First-principles data

With GW (G0W0@r2SCAN), we obtain for Pb₃HgS₂Se₂ [R3m] a theoretical minimum direct energy gap of 1.510 eV.

With DFT-HSE06, we obtain for Ga5P4As [R3m] a theoretical minimum direct energy gap of 2.123 eV and a hole effective mass (harmonic mean over directions) of 0.232 m_0. In experiments on GaP0.8As0.2 (alloy, F-43m), the smallest direct gap is 2.44 eV (polycrystal, 1e+17 carriers per cm³, 300 K, electroreflectance).

With DD-r2SCANH, we obtain for beta-KrF2 [P42/mnm] (at 1 GPa) a theoretical minimum direct energy gap of 8.150 eV.

Calculations on C₁₀H₈Br₂Cl₂N₂Pt [P-1] with SCAN+rVV10 yield a theoretical minimum direct energy gap of 2.132 eV.

Calculations on LaO2 [Immm] with DFT-HSE06 yield a theoretical minimum direct energy gap of 4.579 eV.

Calculations on Zn6S3Se2Te [P3m1] (-0.75% biaxial strain in the (0001) plane) with DFT (LDA) yield a theoretical minimum direct energy gap of 0.153 eV.

Calculations on Y₂In₂Se₅S [Cm] (uniaxially strained by -4.5% along [001]) with HSE06+D3(BJ) yield a theoretical minimum direct energy gap of 1.344 eV, an energy relative to the unstrained structure of 9.368 meV per atom and a uniaxial tensile stress (negative in compression) of -2.203 GPa.

With GW (G0W0@PBE), we obtain for alpha-CsPbBr₃ a theoretical minimum direct energy gap of 2.579 eV.

Calculations on CsY₂TlTe₄ [P-6m2] with rVV10+SOC yield a theoretical minimum direct energy gap of 1.578 eV.

Calculations on Ga₂B₄As₃Sb₃ [P3m1] with DFT (LDA) yield a theoretical minimum direct energy gap of 0.234 eV.

With TASK, we obtain for SnSeO [P3₁] a theoretical minimum direct energy gap of 2.410 eV.

Calculations on WSSe [P3m1] with HISS+SOC yield a theoretical minimum direct energy gap of 1.353 eV. As measured, WSSe (alloy, P63/mmc) has an optical gap of 1.77 eV (1 layer, micro-photoluminescence peak).

With DFT-HSE06, we obtain for a RbLiSnCl₆(11-20) slab [P312] (6.5 Å thick layer) a theoretical minimum direct energy gap of 4.416 eV.

Calculations on LaSeBr [Pnma] with DFT-PBEsol yield a theoretical minimum direct energy gap of 1.216 eV.

Calculations on C12H12N2Te2 [P-1] with r2SCAN+D3(BJ)-ATM yield a theoretical minimum direct energy gap of 1.595 eV.

Calculations on H₄Hg₂N₂BrCl [Pmm2] ((001) plane strained biaxially by -1.2%) with DFT-HSE06 yield a theoretical minimum direct energy gap of 3.709 eV, a hole effective mass (harmonic mean over directions) of 0.823 m_0, an energy relative to the unstrained structure of 0.823 meV per atom and a mean in-plane stress σ∥ (positive = tensile) of -0.584 GPa.

Calculations on LuOI [P4/nmm] with HSE06+D3(BJ) yield a theoretical minimum direct energy gap of 4.561 eV.

Calculations on LiMgSeCl [R3m] with DFT-HSE06 yield a theoretical minimum direct energy gap of 4.136 eV.

With r2SCAN+D3(BJ), we obtain for Y₂Sc₃In₂N₇ [R3m] (under biaxial strain of -4.5% in the (0001) plane, other dimensions fixed) a theoretical minimum direct energy gap of 1.254 eV.

With non-SCC DFTB+LJ (tight binding), we obtain for C₁₈H₁₂N₄ [P-1] (under biaxial strain of +3% in the (001) plane, other dimensions fixed) a theoretical minimum direct energy gap of 2.181 eV.

Calculations on AlB₂N₃ [P6₃mc] (under biaxial strain of -1.5% in the (0001) plane, other dimensions fixed) with MVS yield a theoretical minimum direct energy gap of 5.720 eV.

Calculations on MgGa₂SSe₃ [P1] with mBJ yield a theoretical minimum direct energy gap of 3.208 eV.

Calculations on In₂SSe₂ [Cc] with TPSSh yield a theoretical minimum direct energy gap of 1.755 eV.

Calculations on In₃GaP₂As₂ [Amm2] (under +3.38% shear between [100] and [010]) with r2SCAN-L yield a theoretical minimum direct energy gap of 0.206 eV.